Calculated properties

## ThCr2Si2-type BaPd₂As₂
r2SCAN+rVV10 results
longitudinal acoustic velocity (vL): 4.07 km s⁻¹
shear wave velocity: 2.19 km s⁻¹
Debye temperature (ΘD): 262 K
experiment: BaPd2As2 (ThCr2Si2-type tetragonal, I4/mmm): Debye temperature 144 K (single crystal, calorimetric, specific heat)

## L12 TaIr₃, at p = 4 GPa
PET-MAD-S 1.6 (machine-learned potential) results
remark: without LO-TO splitting
highest optical phonon frequency at Γ: 177 1/cm

## a-C₀.₅₆H₀.₄₄ (mass density 1.587 g cm⁻³)
r2SCAN+rVV10 results
remark: a learned potential made the glass
harmonic specific heat at 100 K: 0.300 J/g·K
harmonic specific heat at 150 K: 0.493 J/g·K
harmonic specific heat at 200 K: 0.686 J/g·K
harmonic specific heat at 250 K: 0.881 J/g·K
harmonic specific heat at room temperature: 1.08 J/g·K
harmonic specific heat at 400 K: 1.45 J/g·K

## orthorhombic B3 Cr1 W3 [Cmcm, #63]
r2SCAN results
stiffness coefficient c11: 586 GPa
stiffness coefficient c12: 242 GPa
stiffness coefficient c13: 222 GPa
stiffness coefficient c22: 523 GPa
stiffness coefficient c23: 282 GPa
stiffness coefficient c33: 542 GPa

## monoclinic Ca1 Gd2 Po4 [P2/m, #10]
HSE06 results
calculated smallest valence-to-conduction band separation at the same k-point: 0.95 eV

## C12H12Br2CdN2O2 [P-1], H vacancy, site 2i at 0.39 0.61 0.15, in equilibrium with the phases into which the crystal would decompose
r2SCAN+rVV10 with HSE06 band edges results
E_f(q = +1, EF = E_VBM): -0.43 eV
E_f(q = 0, EF = E_VBM): 0.99 eV
E_f(q = -1, EF = E_VBM): 4.86 eV

## orthorhombic Co3 Y4 Zn1 [Pmm2, #25], -1% equibiaxial strain in (010)
r2SCAN results
remark: doubtful: it relaxed to a cell whose proportions differ from the given one's by over 8%
cell volume per atom: 21 Å³ per atom

## monoclinic C₄H₄N₈O₂ [P2₁/c, #14]
HSE06+D3 results
calculated lowest direct bandgap: 3.594 eV
directional harmonic mean hole mass ⟨1/mh*⟩⁻¹: 3.578 m_e